First-principles data

AlZr7N2 in Fm-3m | BEEF-vdW | formation energy: -0.77 eV per atom
K3SbTe3 in P213 | r²SCAN+rVV10 | B_0: 13 GPa
In2Ba in P6/mmm | optB88-vdW | formation energy: -0.47 eV per atom
NiRh18Zn10B8 in P4/mbm | r²SCAN | J_s: 0.047 T | P(E_F): -5 %
Sr3In4Sn4 in Immm | r²SCAN | ħω_p: 3.88 eV | √⟨v_F²⟩: 7.10 ×10⁵ m/s | resistivity–mean free path product (ρλ): 25.6 ×10⁻¹⁶ Ω m² | ħω_p,min: 2.79 eV | highest plasma frequency ω_p in any direction: 4.56 eV | ρλ product along the best axis: 17.3 ×10⁻¹⁶ Ω m²
Nb8TiZr7O24N8 in P1 | HSE06 (remark: without LO-TO splitting) | maximum zone-center phonon frequency (no LO-TO splitting): 829 cm⁻¹
Al in P4132 | r²SCAN | ħω_p: 7.12 eV | √⟨v_F²⟩: 8.98 ×10⁵ m/s | resistivity–mean free path product (ρλ): 9.32 ×10⁻¹⁶ Ω m² [expt.: Al (Fm-3m): plasma energy = 15 eV, product of resistivity and mean free path = 7.6 10⁻¹⁶ Ω m² (single crystal, by Fuchs' model, residual resistivity against thickness)]
RuCaF5 in C2/c | HSE06 | largest magnitude of the magnetisation integrated over one Ru-centred atomic sphere: 0.64 Bohr magnetons
RhCsF6 in R-3 | r²SCAN | magnetic moment per atom: 0.00 μB/atom
Ni2VNb in P4/mmm | r²SCAN | ħω_p: 5.91 eV | √⟨v_F²⟩: 4.27 ×10⁵ m/s | resistivity–mean free path product (ρλ): 6.77 ×10⁻¹⁶ Ω m² | ħω_p,min: 5.85 eV | highest plasma frequency ω_p in any direction: 6.01 eV | ρλ product along the best axis: 6.59 ×10⁻¹⁶ Ω m²
BiSe2 in C2/m, electrons | HSE06 + SOC | S (900 K, doping 1e+18 cm⁻³): -269 μV K⁻¹ | S (900 K, doping 1e+19 cm⁻³): -379 μV K⁻¹ | S (900 K, doping 1e+20 cm⁻³): -220 μV K⁻¹ | S (900 K, doping 1e+21 cm⁻³): -79 μV K⁻¹
Zn2Cd2TeSe3 in C2 | r²SCAN+rVV10 | crystallographic density D_x: 5.62 g/cm^3 | energy relative to competing phases: 25 meV atom⁻¹ | energy of cohesion: 2.78 eV per atom
CuGdO2 in P63/mmc, at a pressure of 4.5 GPa | HSE06 | calculated VBM–CBM gap: 3.82 eV
Cu2RhTi in I4/mmm | r²SCAN (remark: metallic, and in good metals electrons carry most of the heat) | electronic thermal conductivity κ_e at room temperature estimated using the Wiedemann-Franz law: 38 W/m-K | Pugh's ductility index (B/G): 3.02 | longitudinal wave speed c_L: 5.52 km/s | transverse sound velocity: 2.65 km/s | average elastic wave velocity v_m: 2.98 km/s | θ_D: 377 K | glass limit of κ_lat: 1.1 W/m-K
C6H4BCl3N2Se in C2/m, at a pressure of 4.5 GPa | r²SCAN+D3(BJ) | cell length a: 14.59 angstrom | b-axis length: 6.472 angstrom | lattice parameter c: 9.558 angstrom | crystallographic density D_x: 2.502 g/cm^3 | avg. NN distance r_NN: 1.339 angstrom | shortest C–neighbor distance in the first coordination shell: 1.073 angstrom [expt.: C6H4BCl3N2Se (C2/m): a = 15.302, b = 7.259, c = 10.037 Å (single crystal, single-crystal X-ray diffraction, on the paper's own axes)]
Zn3In2Se6 in R3, Se on Zn's site | r²SCAN+rVV10 with HSE06 band edges (remark: further charges may be stable) | luminescence band width at room temperature for capture of an electron by the defect with charge +1: 0.40 eV
Lu2CAt2 in P-3m1 | r²SCAN+rVV10 shifted to the HSE06 gap | n_⊥c (λ = 589 nm): 3.21 | c-axis refractive index at 589 nm: 3.05
Eu2OCl3 in C2/m | r²SCAN | per-atom electron population of the occupied Eu(5d) states: 1.1 | europium 5d band centre (filled states only, Fermi level at zero): -3.82 eV | per-atom electron population of the occupied Eu(4f) states: 6.4 | europium 4f band centre (filled states only, Fermi level at zero): -0.68 eV | per-atom electron population of the occupied O(2p) states: 4.8 | oxygen 2p band centre (filled states only, Fermi level at zero): -2.99 eV
Ga2Li2S3Se in C2, +6.75% shear, axes [001] and [010] | optB88-vdW | calculated VBM–CBM gap: 2.48 eV
Ca4AlSi3 in Pmm2 | r²SCAN | calculated VBM–CBM gap: 0.00 eV
CdSe in P63mc, Ni on Cd's site, site 2a at 0 0 0, in the growth that favours it most | r²SCAN+rVV10 with HSE06 band edges | E_form (E_F at midgap): 0.63 eV
CdMg2CaO4 in Cmmm, -1.5% biaxial strain parallel to (001) | vdW-DF2 | ΔE vs. the undeformed cell: 4.641 meV atom⁻¹ | mean in-plane normal stress in the tension-positive convention: -3.957 GPa
TlHf4C3 in P63/mmc | r²SCAN | crystallographic density D_x: 13.10 g/cm^3 | energy relative to competing phases: 2 meV atom⁻¹ | energy of cohesion: 7.22 eV per atom | total DOS at the Fermi energy: 0.20 per eV per atom
Ge6SnTe8 in R-3, sheet, 2 layers | rev-vdW-DF2 | cleaving energy: 0.39 J/m^2
Np2S5 in P42/nmc | HSE06 | calculated VBM–CBM gap: 0.00 eV
K3NaSe2O8 in C2/c | r²SCAN | energy above the ground-state hull: 0.0 meV atom⁻¹ | energy of cohesion: 3.78 eV per atom | crystallographic density D_x: 3.19 g/cm^3
BiSn3Au4Ba2 in P-4m2 | r²SCAN | L* value: 77 | CIELAB a*: 2 | b*: 1 | C*_ab: 2
Co3Cs2F8 in C2/m | r²SCAN+U shifted to the HSE06 gap | refractive index at 589 nm nearly normal to the bc plane: 1.50 | principal index of refraction at λ = 589 nm with vibration direction 7° from c: 1.50 | refractive index for 589 nm light polarised parallel to the b-axis: 1.51
YCu5S4 in Immm | r²SCAN | hole effective mass along [100]: 0.26 m0 | m*_h,b: 0.73 m0 | m_h* (∥ c): 2.7 m0
PdTeO3 in P21/m | r²SCAN+rVV10 | density of states effective mass of holes: 2.0 m0 | effective density of states in the valence band at room temperature: 7.1e+19 per cm³ | energy separation between the two highest valence bands: 0.63 eV
ZnMg5Ca8 in Cmmm, at a pressure of 1 GPa | r²SCAN | average DOS within approximately ±0.4 eV of the Fermi level: 0.725 states/eV per atom
InCoTiHf in P4mm | LDA | formation energy: -0.29 eV per atom